DFT results

[r2SCAN] Y11Si10 in I4/mmm: energy above hull = 43 meV/atom, cohesive energy = 5.22 eV/atom, states at Fermi level = 0.52 per eV per atom, unenhanced Sommerfeld coefficient = 25.8 mJ/(mol K²), density = 4.39 g/cm³
[r2SCAN] Ba4RhO6 in R-3c: vibrational entropy (50 K) = 34 J/(mol K), vibrational entropy (100 K) = 101 J/(mol K), vibrational entropy (200 K) = 220 J/(mol K), vibrational entropy (298 K) = 310 J/(mol K), vibrational entropy (600 K) = 488 J/(mol K), vibrational entropy (1000 K) = 626 J/(mol K)
[PBEsol+DMFT] FeRu2Co5Ni2 in Cm: electronic heat capacity coefficient γ = 98.40 mJ/(mol K²)
[PBEsol+DMFT] orthorhombic RuB2, +1% biaxial strain in (100), no Poisson relaxation: electronic heat capacity coefficient γ = 1.461 mJ/(mol K²); vs experimental value: RuB2 (Pmmn): Sommerfeld coefficient = 1.65 mJ/(mol K²) (from 0.085 to 3 K, from the heat capacity, on a polycrystal)
[r2SCAN] Mn2VTe4 in C2/m: energy above hull = 49 meV/atom, cohesive energy = 3.42 eV/atom, states at Fermi level = 0.38 per eV per atom, unenhanced Sommerfeld coefficient = 6.30 mJ/(mol K²), density = 6.25 g/cm³, formation energy with spin-orbit coupling = -0.525 eV/atom
[r²SCAN+rVV10] Sr2La4Bi3O2 in I4/mmm: energy above hull = 42 meV/atom, cohesive energy = 4.98 eV/atom, states at Fermi level = 0.30 per eV per atom, unenhanced Sommerfeld coefficient = 7.7 mJ/(mol K²), density = 7.07 g/cm³, formation energy with spin-orbit coupling = -1.855 eV/atom
[PBEsol] PbTiO3 in P21/m: lowest optical phonon at the zone centre (negative if imaginary) = 44.60 cm⁻¹, mean linear thermal expansion coefficient at 300 K = 15.75 10⁻⁶/K, mean Grüneisen parameter at 300 K = 0.790, heat capacity at constant pressure at 300 K = 100.70 J/(mol K), entropy at 298.15 K = 126.95 J/(mol K); vs experimental value: PbTiO3 (P4mm): linear thermal expansion coefficient = -3.5 10⁻⁶/K (298 K), standard entropy = 112 J/(mol K) (298 K); PbTiO3 (macedonite, P4mm): heat capacity = 104.4 J/(mol K) (298.15 K)
[PBEsol+DMFT] CoNi3Cu2 in P2/m: electronic heat capacity coefficient γ = 116.16 mJ/(mol K²)
[r²SCAN+U] V2WO6 in P42/mnm: isochoric heat capacity (50 K) = 17.1 J/(mol K), isochoric heat capacity (100 K) = 57.6 J/(mol K), isochoric heat capacity (200 K) = 128.7 J/(mol K), isochoric heat capacity (298 K) = 167.4 J/(mol K), isochoric heat capacity (600 K) = 207.0 J/(mol K), isochoric heat capacity (1000 K) = 217.8 J/(mol K)
[r2SCAN] Zr6CuBi2 in P-62m: energy above hull = 0.0 meV/atom, cohesive energy = 5.10 eV/atom, states at Fermi level = 0.76 per eV per atom, unenhanced Sommerfeld coefficient = 16.02 mJ/(mol K²), density = 8.46 g/cm³, formation energy with spin-orbit coupling = -0.349 eV/atom
[r2SCAN] LiCu2SbS4 in I-42m: isochoric heat capacity (50 K) = 52.8 J/(mol K), isochoric heat capacity (100 K) = 105.6 J/(mol K), isochoric heat capacity (200 K) = 161.6 J/(mol K), isochoric heat capacity (298 K) = 180.0 J/(mol K), isochoric heat capacity (600 K) = 194.4 J/(mol K), isochoric heat capacity (1000 K) = 197.6 J/(mol K)
[PBEsol] BAlN2 in R3m: entropy at 298.15 K = 30.456 J/(mol K)
[r2SCAN] La3Rh4Ga4 in C2/m: energy above hull = 87 meV/atom, cohesive energy = 4.89 eV/atom, states at Fermi level = 0.69 per eV per atom, unenhanced Sommerfeld coefficient = 17.9 mJ/(mol K²), density = 7.98 g/cm³
[r²SCAN+U] SrMnF5 in C2/c: vibrational entropy (50 K) = 22.4 J/(mol K), vibrational entropy (100 K) = 62.3 J/(mol K), vibrational entropy (200 K) = 135.8 J/(mol K), vibrational entropy (298 K) = 191.8 J/(mol K), vibrational entropy (600 K) = 303.8 J/(mol K), vibrational entropy (1000 K) = 390.6 J/(mol K)
[r2SCAN] Ca2Mg3Al in R-3m: energy above hull = 30 meV/atom, cohesive energy = 2.31 eV/atom, states at Fermi level = 0.61 per eV per atom, unenhanced Sommerfeld coefficient = 8.58 mJ/(mol K²), density = 1.90 g/cm³
[r2SCAN] Fe2Pt9Cu in P4/mmm: energy above hull = 0.0 meV/atom, cohesive energy = 5.61 eV/atom, states at Fermi level = 0.76 per eV per atom, unenhanced Sommerfeld coefficient = 21.4 mJ/(mol K²), density = 18.32 g/cm³, formation energy with spin-orbit coupling = -0.230 eV/atom